Computed values

[HSE06] K2NaIrO4 (No. 82): theoretical smallest direct band-gap energy E_g,dir = 1.41 eV
[HSEsol] BaAs2S4 (P21/c): theoretical smallest direct band-gap energy E_g,dir = 2.48 eV, theoretical band-gap energy (incl. SOC) = 2.37 eV, D_calc = 4.11 g/cm³, energy relative to the most stable decomposition products = 10 meV/atom
[r2SCAN+U+rVV10] KHgMnBr5 (No. 15): theoretical smallest direct band-gap energy E_g,dir = 1.90 eV, theoretical band-gap energy (incl. SOC) = 1.87 eV
[HSE06] Rb2KUS4 (No. 10): theoretical smallest direct band-gap energy E_g,dir = 2.34 eV
[HSE06] CsErTa6Cl18 (No. 163) (remark: 4f levels left out): theoretical smallest direct band-gap energy E_g,dir = 1.80 eV, theoretical band-gap energy (incl. SOC) = 1.68 eV, theoretical smallest direct gap including spin–orbit coupling (SOC) = 1.68 eV
[HSE06] C26H48Cl2P2Pd (No. 1): theoretical smallest direct band-gap energy E_g,dir = 4.52 eV, theoretical band-gap energy (incl. SOC) = 4.38 eV
[r²SCAN] CaPd3Ti4O12 (No. 204): theoretical smallest direct band-gap energy E_g,dir = 0.78 eV
[HSEsol] CaIn2S4 (Fd-3m): theoretical smallest direct band-gap energy E_g,dir = 2.77 eV, D_calc = 3.91 g/cm³, energy relative to the most stable decomposition products = 66 meV/atom; vs experimental value: optical gap = 2.03 eV (powder, direct, hydrothermal microspheres, UV-Vis DRS Tauc plot), density = 4.198 g/cm³ (spinel, X-ray density)
[HSE06] C22H26O6S (No. 38): theoretical smallest direct band-gap energy E_g,dir = 3.95 eV, theoretical band-gap energy (incl. SOC) = 3.82 eV
[HSE06] LiYAlPN4 (I-4): theoretical smallest direct band-gap energy E_g,dir = 4.88 eV, theoretical band-gap energy (incl. SOC) = 4.66 eV
[HSE06] NpPuN3 (C2/m): theoretical smallest direct band-gap energy E_g,dir = 0.21 eV
[r2SCAN+rVV10] Rb2LiSrCl5 (No. 36): theoretical smallest direct band-gap energy E_g,dir = 5.70 eV
[HSE06] Ba2AgAs (No. 166): theoretical smallest direct band-gap energy E_g,dir = 1.18 eV, theoretical band-gap energy (incl. SOC) = 1.08 eV
[HSE06] Fe5P6TeO24 (No. 1): theoretical smallest direct band-gap energy E_g,dir = 0.58 eV, theoretical band-gap energy (incl. SOC) = 0.59 eV
[GW (G₀W₀@r2SCAN)] CrTaO4 (No. 109): theoretical smallest direct band-gap energy E_g,dir = 3.44 eV, theoretical band-gap energy (incl. SOC) = 3.40 eV, quasiparticle residue at the top of the valence band = 0.71, spectral weight of the quasiparticle peak at the CBM = 0.75; vs experimental value: CrTaO4 (alloy, P42/mnm): band gap = 2.82 eV (UV-vis diffuse reflectance)
[PBE0] CrF3 (R-3c): theoretical smallest direct band-gap energy E_g,dir = 6.02 eV, D_calc = 3.63 g/cm³, energy relative to the most stable decomposition products = -206 meV/atom; vs experimental value: density = 3.78 g/cm³ (specific gravity, anhydrous)
[HSE06] BiCdS2Br (No. 12): theoretical smallest direct band-gap energy E_g,dir = 2.58 eV, theoretical band-gap energy (incl. SOC) = 2.16 eV, theoretical smallest direct gap including spin–orbit coupling (SOC) = 2.16 eV
[HSE06] YZn3As3 (P63/mmc): theoretical smallest direct band-gap energy E_g,dir = 1.40 eV, theoretical band-gap energy (incl. SOC) = 0.61 eV
[HSE06] LiTl2PSe4 (I-4): theoretical smallest direct band-gap energy E_g,dir = 2.25 eV, theoretical band-gap energy (incl. SOC) = 2.05 eV, theoretical smallest direct gap including spin–orbit coupling (SOC) = 2.17 eV
[r²SCAN] MgV2Rh3Sb3 (No. 9): theoretical smallest direct band-gap energy E_g,dir = 0.56 eV, theoretical band-gap energy (incl. SOC) = 0.53 eV
[HSE06] KTaSi3O9 (No. 188): theoretical smallest direct band-gap energy E_g,dir = 6.08 eV, theoretical band-gap energy (incl. SOC) = 5.97 eV, theoretical smallest direct gap including spin–orbit coupling (SOC) = 5.97 eV
[HSE06] beta-CaCr2O4: theoretical smallest direct band-gap energy E_g,dir = 4.69 eV
[HSE06] Li2PuCl6 (No. 136): theoretical smallest direct band-gap energy E_g,dir = 2.62 eV
[HSE06] K2CdO2 (No. 60): theoretical smallest direct band-gap energy E_g,dir = 2.78 eV
[HSE06] Rb2SeI2Cl4 (No. 87): theoretical smallest direct band-gap energy E_g,dir = 2.34 eV, theoretical band-gap energy (incl. SOC) = 1.91 eV, theoretical smallest direct gap including spin–orbit coupling (SOC) = 2.12 eV
[r2SCAN0] Ag4V2O7 (No. 61): theoretical smallest direct band-gap energy E_g,dir = 3.86 eV
[r2SCAN+rVV10] Ba2AlSe4 (P21/c): theoretical smallest direct band-gap energy E_g,dir = 1.31 eV
[HSE06] Al5Sb3Te3 (No. 24): theoretical smallest direct band-gap energy E_g,dir = 1.92 eV, theoretical band-gap energy (incl. SOC) = 1.64 eV
[HSE06] NaLiTlSb (No. 216): theoretical smallest direct band-gap energy E_g,dir = 0.71 eV, theoretical band-gap energy (incl. SOC) = 0.27 eV, theoretical smallest direct gap including spin–orbit coupling (SOC) = 0.27 eV
[r²SCAN] ZnHfF6 (R-3), no spin: theoretical smallest direct band-gap energy E_g,dir = 7.43 eV
[HSE06] Li4TiIrO6 (No. 5): theoretical smallest direct band-gap energy E_g,dir = 1.62 eV
[HSE06] Cs2CoP4O12 (No. 14): theoretical smallest direct band-gap energy E_g,dir = 5.06 eV